B2 TiOs (Pm-3m) | LDA | average DOS within approximately ±0.4 eV of the Fermi level: 0.226 states/eV per atom
YCuSeS (P21/c, No. 14) | r2SCAN+D4 | mass density: 5.63 g/cm³ | formation energy with respect to competing phases: -12 meV atom⁻¹
rubidium germanium trichloride (RbGeCl3) (P21/m, No. 11) | r2SCAN+rVV10 | mass density: 2.97 g/cm³ | formation energy with respect to competing phases: -28 meV atom⁻¹ | cohesive energy: 3.33 eV per atom
cubic dimagnesium silicide | PBEsol on HSE06 bands+SOC | orientation-averaged electron mobility at 300 K: 514.8 cm²/(V s) | electron mobility along the stress direction at 300 K: 514.8 cm²/(V s) | electron mobility μ_e at 300 K averaged over directions normal to the stress axis: 514.8 cm²/(V s); vs lab value: electron mobility = 400 cm²/(V s) (298 K)
cubic zirconium(III) nitride | PBEsol | maximum zone-centre phonon frequency ω_max of the modelled cell: 501.6 cm⁻¹ | VRH Poisson's ratio: 0.250 | polycrystalline longitudinal sound velocity: 8.107 km/s | transverse acoustic velocity v_T in polycrystalline form: 4.680 km/s | Θ_D (elastic): 679.3 K; vs lab value: Poisson's ratio = 0.25, Debye temperature = 515 K (calorimetric, heat capacity)
cubic boron monoarsenide (F-43m, No. 216) | PBEsol | VRH Poisson's ratio: 0.152 | polycrystalline longitudinal sound velocity: 7.721 km/s | transverse acoustic velocity v_T in polycrystalline form: 4.947 km/s | Θ_D (elastic): 677.3 K; vs lab value: Poisson's ratio = 0.22 (cubic), Debye temperature = 800 K (zincblende)
ZrNiGe2Si2 (C2) | r2SCAN+rVV10 | heat of formation: -0.04 eV per atom
(10-10) 6H-zinc monosulfide surface (P63mc, No. 186), 4.3 Å thick film | HSE06@PBE | E_vac − E_VBM: 5.60 eV; vs lab value: ZnS (phase not stated): surface ionisation energy = 7.6 eV
palladium (Pd), ε_biax = +2.25% in the (001) plane | EAM (force field) | elastic strain energy: 5.631 meV atom⁻¹ | avg. in-plane stress (+ = tension): 2.466 GPa
zirconium trisulphide (ZrS3) (P21/m, No. 11) | HSE06+D3 | volume: 19.8 A^3/atom
CaZn2Sb2 (P-3m1, No. 164), ε_biax = -0.5% in the (0001) plane | PBEsol | volume: 24.6 A^3/atom; vs lab value: unstrained CaZn2Sb2 (P-3m1): volume = 25.50 Å³/atom (diffraction)
MoSi3C4 (P3m1, No. 156) | GFN1-xTB (tight binding) | lowest optical phonon frequency at Γ (imaginary shown as negative): 102.6 cm⁻¹
lutetium oxyselenide (Lu2O2Se) (P-3m1, No. 164) | r²SCAN | mass density: 9.45 g/cm³ | formation energy with respect to competing phases: -75 meV atom⁻¹ | cohesive energy: 6.72 eV per atom
tungsten(IV) sulfide (WS2), two-dimensional crystal, 180°-twisted bilayer, S-on-W stacking | rev-vdW-DF2 | bilayer binding energy: 0.356 J/m2
calcium carbodiimide (CaCN2) (R-3m, No. 166), under an applied pressure of 10 GPa | r²SCAN | a: 3.498 Å | lattice constant c: 14.73 Å | mass density: 2.555 g/cm³ | mean nearest-neighbour distance: 1.508 Å | smallest first-neighbour distance of nitrogen: 1.221 Å | distance from nitrogen to the furthest atom in its first coordination sphere: 1.221 Å; vs lab value: CaCN2 (CsCl2I type, R-3m) at ambient pressure: a = 3.67, c = 14.85 Å; CaCN2 (trigonal, R-3m) at ambient pressure: density = 2.29 g/cm³ (293 K)
SrCu2GeAs (I4mm, No. 107) | r²SCAN | volume: 18.5 A^3/atom